[HSE06] NiO2 (nickel dioxide) (space group #58): theoretical band gap = 0.58 eV
[r2SCAN] Y2FeCo2 (space group Immm): theoretical band gap = 0.00 eV
[r2SCAN] Ti2FePtSb2 (space group I-42d): theoretical band gap = 1.05 eV
[HSE06] InLaSe2 (space group #38): theoretical band gap = 0.32 eV
[r²SCAN+rVV10] Sr2As (space group #225): theoretical band gap = 0.00 eV
[r2SCAN] InZnY2(110) (space group #225), t_film = 10.3 Å: theoretical band gap = 0.00 eV
[r2SCAN] Cr3Na3GeSe8 (space group #166): theoretical band gap = 0.39 eV
[r²SCAN+rVV10] NiSi2Se5F (space group #7): theoretical band gap = 0.07 eV
[HSE06] SnMnTl2Te4 (space group #121): theoretical band gap = 1.08 eV
[LDA] Cu2InSb (space group #47): theoretical band gap = 0.00 eV
[HSE06] Ga2TeS2 (space group #9): theoretical band gap = 1.50 eV
[HSE06] WIn18N20 (space group #11): theoretical band gap = 0.99 eV
[HSE06] Al5Ni2Ta(100) (space group #139), t_film = 5.9 Å: theoretical band gap = 0.00 eV
[r2SCAN] SnSr (space group #63): theoretical band gap = 0.00 eV
[HSE06] KCuZrTeS2 (space group Cmcm): theoretical band gap = 0.34 eV
[HSE06] orthorhombic magnesium silicon nitride: theoretical band gap = 5.53 eV [expt.: band gap 5.6 eV (wurtzite-type superstructure, orthorhombic, powder, X-ray absorption and emission spectroscopy)]